wurtz-stannite Cu₂MgS₄Si, point defect Mg_{Si} by r2SCAN with HSE06 band edges -> (-1/0) level relative to the valence band maximum 0.18 eV, (-1/0) level's depth below the conduction band minimum 2.89 eV, (-2/-1) level relative to the valence band maximum 0.64 eV, (-2/-1) level's depth below the conduction band minimum 2.42 eV
Pt3Cu2Zn [P-3m1] by r²SCAN -> bulk elastic modulus 210 GPa
O₃PbZr [Amm2, #38], electrons by r2SCAN with spin–orbit coupling -> Seebeck coefficient (1e+18 cm⁻³ doping, 900 K) -586 μV/K, Seebeck coefficient (1e+19 cm⁻³ doping, 900 K) -389 μV/K, Seebeck coefficient (1e+20 cm⁻³ doping, 900 K) -201 μV/K, Seebeck coefficient (1e+21 cm⁻³ doping, 900 K) -72 μV/K
C₂GaGeNb₄ [P6̄m2, #187] by r²SCAN -> interband part of Im ε(ω) at a photon energy of 0.5 eV 37, interband part of Im ε(ω) at a photon energy of 0.75 eV 49, interband part of Im ε(ω) at a photon energy of 1 eV 45, interband part of Im ε(ω) at a photon energy of 1.25 eV 31, interband part of Im ε(ω) at a photon energy of 1.5 eV 21, interband part of Im ε(ω) at a photon energy of 2 eV 18
Ag₄O₄Si [P4₂/n, #86], point defect Sr_{Ag}, in equilibrium with the phases into which the crystal would decompose by r2SCAN with HSE06 band edges (remark: further charges may be stable) -> formation energy with the Fermi level at midgap 2.04 eV
Ga₃MnO₆ [Ibca, #73] by r2SCAN+U -> ΔHf -2.11 eV/atom
ordered PbSe₀.₂Te₀.₈ [R3̄m, #166] by GGA-PBEsol -> cell volume per atom 32.3 Å^3/atom
Cu2Al2S3Te [C2], +0.75% biaxial strain in the (100) plane by LDA -> total energy per atom referenced to zero strain 0.624 meV per atom, average in-plane stress (tensile positive) 0.664 GPa
Al₂CuFeRh₄ [P4/mmm, #123] by r²SCAN -> modulus of rigidity 99.3 GPa, E 258 GPa, Poisson ratio 0.30, calculated density 9.26 g/cc, inverse volume compressibility 215 GPa, universal anisotropy index (5G_V/GR + KV/KR − 6) 0.38
Ag₃Ca₄Pd [P4/mmm, #123] by r²SCAN -> average Bader volume per Ca atom 14.7 Å³, average Bader volume per Pd atom 32.1 Å³, average Bader volume per Ag atom 34.0 Å³
C₁₆H₂₄CdN₈O₈ [P1̄, #2] by HSE06 -> theoretical minimum direct band gap 4.07 eV, theoretical band gap with SOC 3.95 eV
O₂Sr [Cmcm, #63], +2% biaxial strain in the (001) plane by r2SCAN+D3(BJ) -> lowest Γ-point phonon frequency excluding acoustic modes (imaginary reported as negative) 90.71 1/cm, average electronic part of the relative permittivity 2.635, directionally averaged long-wavelength refractive index 1.623
vacancy-ordered double perovskite Cl₆Tl₂Zr [Fm3̄m, #225] by r2SCAN+rVV10 -> ΔHf -1.82 eV/atom
LiMg₈Mn₂O₁₅ScV₃ [Cm, #8] by r2SCAN+U -> modulus of rigidity 110 GPa, E 270 GPa
ordered CdTe₀.₅Se₀.₅ [I4̄2d, #122], point defect Seᵢ, in the growth that favours it most by r2SCAN+rVV10 with HSE06 band edges (remark: further charges may be stable) -> formation energy with the Fermi level at midgap 1.75 eV
FHfKS₂ [P2₁/m, #11], point defect Va_{Hf} by r2SCAN with HSE06 band edges -> no. of unpaired electrons for defect charge +3 1, no. of unpaired electrons for defect charge +2 0.00, no. of unpaired electrons for defect charge +1 1, no. of unpaired electrons for defect charge 0 0.00, no. of unpaired electrons for defect charge -2 0.00, no. of unpaired electrons for defect charge -4 0.00
CrIr₂Ta [I4/mmm, #139] by r²SCAN -> minimum Cr–Ir interatomic distance 2.73 Å, minimum Ta–Ir interatomic distance 2.73 Å
orthorhombic CaZrO3 [Pnma] by GGA-PBEsol -> cell volume per atom 12.7 Å^3/atom; vs experiment: volume = 12.87 Å³/atom (diffraction)
CaS, S migration by the vacancy mechanism, rock-salt, charge +2 by RPA+ on r2SCAN's orbitals (remark: not checked against measurements) -> migration energy for a single jump over the shortest distance (4.03 Å) 2.02 eV
Ba2MnUO6 [Fm-3m] by r2SCAN+U -> Vzz(Ba) 0.00 ×10²¹ V/m², Vzz(Mn) 0.00 ×10²¹ V/m², Vzz(U) 0.00 ×10²¹ V/m², Vzz(O) 1.63 ×10²¹ V/m², O quadrupolar asymmetry parameter ηQ 0.00, absolute value of eQV_zz/h at the oxygen nucleus 1.01 MHz
K3(SeO4)F [I4/mcm] by r²SCAN -> electron Fröhlich coupling constant 4.85, stabilisation energy of the electron polaron 180 meV, m*_pol (electron) 2.4 mₑ, hole Fröhlich parameter αh 12.3, average energy of the polar longitudinal-optic modes 34 meV
InIr₄Y₅ [P4/mmm, #123] by r²SCAN -> unscreened plasma frequency 3.94 eV, √⟨v_F²⟩ 5.66 ×10⁵ m/s, electrical resistivity times electron MFP 20.6 ×10⁻¹⁶ Ω m², smallest principal plasma frequency 3.90 eV, maximum Drude plasma frequency 4.01 eV, product of bulk resistivity and mean free path (ρ0λ) along the optimal axis 19.5 ×10⁻¹⁶ Ω m²
Ba₂GaTe₅Y [Cmc2₁, #36], point defect Va_{Te}, site 4a at 0 0.5 0.92, in the growth that favours it most by r2SCAN+rVV10 with HSE06 band edges (remark: further charges may be stable) -> charge-state +2 formation energy (EF at the VB maximum) 0.46 eV, charge-state +1 formation energy (EF at the VB maximum) 0.95 eV, charge-state 0 formation energy (EF at the VB maximum) 1.17 eV
CsO₉RbSi₄ [P6₃, #173] by r²SCAN -> EST(h⁺) 0.68 eV, energy of the self-trapped hole level above the valence band maximum 2.14 eV